At the r2SCAN+rVV10 level, LaAu2Bi in Fm-3m (remark: metallic, and in good metals electrons carry most of the heat) shows a B/G ratio of 5.25, a longitudinal wave speed c_L of 2.93 km s⁻¹, a shear sound velocity of 1.14 km s⁻¹, an average elastic wave velocity v_m of 1.29 km s⁻¹, a Debye temperature of 133 K and a theoretical minimum κ_L of 0.35 W m⁻¹ K⁻¹.
At the r2SCAN-L level, ZrRuPdGa in F-43m shows a heat of formation of -0.58 eV/atom.
According to r2SCAN+rVV10, monoclinic Ba3CeTh2P6 in C2/m, No. 12 has an electron effective mass at 4° from c* of 0.95 m0 and an electron mass transverse to that direction of 1.0 m0.
At the HSE06 level, hexagonal CaCdOS in P6_3mc, No. 186 (+1.5% uniaxial strain along [0001], other dimensions held) shows a calculated minimum direct band gap of 2.740 eV.
According to HSE06, triclinic Ag2SnAsSe4 in P1, No. 1 (remark: doubtful: the cell's symmetry or starting geometry may have kept it from a lower structure) has a DOS within ~0.4 eV of E_F of 0.338 states/eV per atom.
At the r²SCAN level, a substitutionally disordered alloy of AlxGa1−xP (x = 0.369) in F-43m, No. 216 shows a heat of formation of -0.60 eV/atom.
At the HSE06 level, the (O_i + O_i) complex in ordered Hf0.5Zr0.5O2 in Pc, No. 7 (an ordered alloy) (remark: O_i–O_i(-4) may not be converged) shows a pairing energy for E_F at midgap (positive = bound) of 0.63 eV and a pairing energy for E_F at the CBM (positive = bound) of 0.63 eV.
According to r²SCAN, tetragonal La2AgZn2 in P4/mbm, No. 127 has a mean atoms-in-molecules (AIM) basin volume for La of 25.6 Å³, a mean atoms-in-molecules (AIM) basin volume for Ag of 28.4 Å³ and a mean atoms-in-molecules (AIM) basin volume for Zn of 21.2 Å³.
According to B3LYP, monoclinic K2CuIn3Se6 in C2/c, No. 15 (on the r2SCAN+rVV10 structure) has a calculated minimum vertical gap between the valence and conduction bands of 2.12 eV.
At the r2SCAN+rVV10 level, cubic Cs2NaInI6 in Fm-3m, No. 225 shows a frequency of the uppermost I NQR line of 198 MHz.
At the PBEsol level, Mg2V2O7 in P-1 (-1% biaxial strain in the (010) plane) shows a static dielectric constant κ of 12.3. Experimentally, unstrained Mg2V2O7 (P-1) has a static permittivity of 10.5 (polycrystal, microwave dielectric measurement).
At the PET-OMat-S (machine-learned potential) level, tetragonal Ru2Co5Ni in I4/mmm, No. 139 shows a volume of 11.6 A^3/atom.
At the r²SCAN level, hexagonal V4Al23 in P6_3/mmc, No. 194 shows a modulus of rigidity of 66.5 GPa, an elastic modulus of 165 GPa, a Poisson coefficient of 0.24, a theoretical density of 3.22 g/cc, an incompressibility K of 108 GPa and a universal elastic anisotropy index of 0.15. Experiment gives it a density of 3.134 g/cm³ (X-ray).
At the r2SCAN+rVV10 level, tetragonal Y5BTe4 in I4, No. 79 (remark: metallic, and in good metals electrons carry most of the heat) shows a B/G ratio of 1.68, a longitudinal wave speed c_L of 4.39 km s⁻¹, a shear sound velocity of 2.53 km s⁻¹, an average elastic wave velocity v_m of 2.81 km s⁻¹, a Debye temperature of 277 K and a theoretical minimum κ_L of 0.58 W m⁻¹ K⁻¹.
At the r²SCAN level, cubic InCr4S8 in F-43m, No. 216 shows a principal EFG component V_zz at the In site of 0.00 ×10²¹ V/m², a principal EFG component V_zz at the Cr site of -0.54 ×10²¹ V/m², a (V_xx − V_yy)/V_zz at the Cr site of 0.00, an abs(C_Q) for Cr of 1.95 MHz and a frequency of the uppermost Cr NQR line of 0.976 MHz.
At the r2SCAN with HSE06 band edges level, a largely disordered Ag3Ru/a-Al2O3 stack, with 7 O/nm² at the interface (remark: a learned potential made the glass; doubtful) shows a hole Schottky barrier of 2.382 eV.
According to r2SCAN+rVV10, Fm-3m HgF2(110) on I-42d CuGaS2(101) has an ideal work of separation (W_sep) of 1.17 J m-2 and a shortest interfacial contact distance of 1.82 angstrom.
At the r²SCAN level, rhombohedral Ba3MgPtO6 in R-3c, No. 167 (at 300 K) shows an a-axis κ_ph within one 100 nm crystallite of 2.8 W m⁻¹ K⁻¹, a single-grain lattice thermal conductivity κ_l (b axis, 100 nm grain) of 2.8 W m⁻¹ K⁻¹ and a lattice thermal conductivity along the c axis within a single 100 nm grain of 4.8 W m⁻¹ K⁻¹.
According to r²SCAN, a Mo_V center in rhombohedral Hf2Nb2VC5 in R3m, No. 160 (1 in 4) has a lattice parameter a of 3.186 angstrom, a c lattice constant of 38.69 angstrom, an average distance from the dopant site to its 6 nearest neighbors of 2.205 angstrom and an atomic volume change ΔΩ/Ω_0 of 0.668 %.
At the r2SCAN+rVV10 level, rhombohedral yttrium oxide chloride (remark: without LO-TO splitting) shows a highest optical phonon frequency at Γ of 511 cm⁻¹.
At the Boltzmann equation in r2SCAN level, tetragonal Cd3BeTe4 in I-42m, No. 121 (temperature: 300) shows a r²SCAN-calculated mean κ_ph at 300 K of 4.3 W m⁻¹ K⁻¹, a smallest principal value of the lattice thermal conductivity tensor at 300 K from the Boltzmann transport equation with r²SCAN of 3.81 W m⁻¹ K⁻¹, a highest-to-lowest directional ratio of lattice thermal conductivity κ_l at 300 K obtained by solving the BTE with r2SCAN force constants of 1.20, a mean relative phonon linewidth at 300 K (BTE, r2SCAN) of 1.10 % and a fractional contribution of intermode tunnelling to κ_ph at T = 300 K from the phonon Boltzmann equation in r2SCAN of 1.90 %.
At the HSE06 level, the (130) facet of orthorhombic BaYAgSe2S in Cmcm, No. 63 (Ag-terminated, with BaS beneath, from the bulk band edges) shows a surface ionization potential (IP) of 4.74 eV.
According to r2SCAN+rVV10, monoclinic Pu2Br5 in P2_1/m, No. 11 has a calculated E_g^SOC of 0.00 eV.
According to r²SCAN, GeNb2O6 in Cc has a mean phonon frequency ⟨ω⟩ for Ge atoms of 172 cm⁻¹, a mean phonon frequency ⟨ω⟩ for Nb atoms of 250 cm⁻¹ and a mean phonon frequency ⟨ω⟩ for O atoms of 423 cm⁻¹.